## triclinic copper tungstate (P-1, triclinic)
B3LYP results
formation energy from the elements: -1.81 eV atom⁻¹
measured: formation enthalpy -1105 kJ/mol (298 K)

## Ga5B3P8 (R3m, rhombohedral)
r²SCAN results
formation energy from the elements: -0.26 eV atom⁻¹

## NbMo3S8 (R3m)
rMS-RPBEl results
remark: doubtful: it includes the strain energy of another functional's geometry
formation energy from the elements: -0.78 eV atom⁻¹

## A15 Mo3Pt (Pm-3n)
r2SCAN-L results
formation energy from the elements: -0.08 eV atom⁻¹

## Ni2CuSb2 (P-6m2, hexagonal)
r²SCAN results
formation energy from the elements: 0.10 eV atom⁻¹

## MoPt2Al (P4/mmm, tetragonal)
HSE results
formation energy from the elements: -0.68 eV atom⁻¹

## Au3VSSe3 (R3m, rhombohedral)
r²SCAN results
formation energy from the elements: -0.29 eV atom⁻¹

## RbMgVBr6 (C2, monoclinic)
r2SCAN+U+rVV10 results
formation energy from the elements: -1.46 eV atom⁻¹

## Ga2SbTe4Cl7 (P21/c)
r2SCAN+rVV10 results
formation energy from the elements: -0.91 eV atom⁻¹

## SrCu2SiS4 (I-42m)
r2SCAN+D3(BJ)-ATM results
formation energy from the elements: -1.10 eV atom⁻¹

## ScAuSn (P6_3/mmc, hexagonal)
GGA-PBEsol results
formation energy from the elements: -0.65 eV atom⁻¹

## TiGeSi (Imm2, orthorhombic)
TPSS results
formation energy from the elements: -0.39 eV atom⁻¹

## Mg3La3AlGa2Si3 (C2, monoclinic)
GGA-PBEsol results
formation energy from the elements: -0.43 eV atom⁻¹

## Ca2Pt6Ge (C2/m, monoclinic)
r²SCAN results
formation energy from the elements: -0.81 eV atom⁻¹

## DyNi4Al (Cmmm, orthorhombic)
r²SCAN results
formation energy from the elements: -0.51 eV atom⁻¹

## Zr6In2N (Fm-3m, cubic)
r²SCAN results
formation energy from the elements: -0.64 eV atom⁻¹

## Hf6RuSb2 (P-62m, hexagonal)
r²SCAN results
formation energy from the elements: -0.55 eV atom⁻¹

## dizirconium carbide (Zr2C) (P-31m, trigonal)
r2SCAN-L results
remark: doubtful: it includes the strain energy of another functional's geometry
formation energy from the elements: -0.62 eV atom⁻¹

## Zn2SeTe (R-3m)
GGA-PBEsol results
formation energy from the elements: -0.27 eV atom⁻¹

## Mn3B4 (Immm, orthorhombic)
MS2 results
formation energy from the elements: -0.38 eV atom⁻¹
measured: formation enthalpy -236.4 kJ/mol (orthorhombic, 298 K)

## Li2Sc2Hf3N6 (R-3m, rhombohedral)
r²SCAN results
formation energy from the elements: -1.81 eV atom⁻¹

## La2ScAs2 (P4/mbm, tetragonal)
r2SCAN+rVV10 results
formation energy from the elements: -1.39 eV atom⁻¹

## Pb2US4Br (C2/m, monoclinic)
r2SCAN+rVV10 results
formation energy from the elements: -1.12 eV atom⁻¹

## Ta2NbSiC4 (P3m1)
MS-B86bl results
remark: doubtful: it includes the strain energy of another functional's geometry
formation energy from the elements: 0.08 eV atom⁻¹

## Cs4Au2O (C2/m)
r²SCAN results
formation energy from the elements: -0.68 eV atom⁻¹

## AuCu3-type YPt3
DFT-LDA results
formation energy from the elements: -1.02 eV atom⁻¹
measured: formation enthalpy -347.6 kJ/mol, or -0.9007 eV/atom (direct synthesis calorimetry)

## SrZnF4 (I4/mcm, tetragonal)
r²SCAN results
formation energy from the elements: -3.36 eV atom⁻¹

## Hf3NiPt2GaAl2 (Amm2, orthorhombic)
r²SCAN results
formation energy from the elements: -0.95 eV atom⁻¹

## spinel ZnCr2Se4
HSEsol results
formation energy from the elements: -0.91 eV atom⁻¹

## Hf2MoVN2 (Pm, monoclinic)
SevenNet-l3i5 (machine-learned potential) results
formation energy from the elements: -0.89 eV atom⁻¹

## Mg2B2N (R-3m, rhombohedral)
r²SCAN results
formation energy from the elements: -0.32 eV atom⁻¹

## BaRhGe3 (I4mm, tetragonal)
r²SCAN results
formation energy from the elements: -0.59 eV atom⁻¹